DFT results

## beta-NaS in P63/mmc
HSE06 results
atomic volume: 22.2 Å³ per atom
measured: NaS (R-3m): volume = 26.23 Å³/atom (diffraction)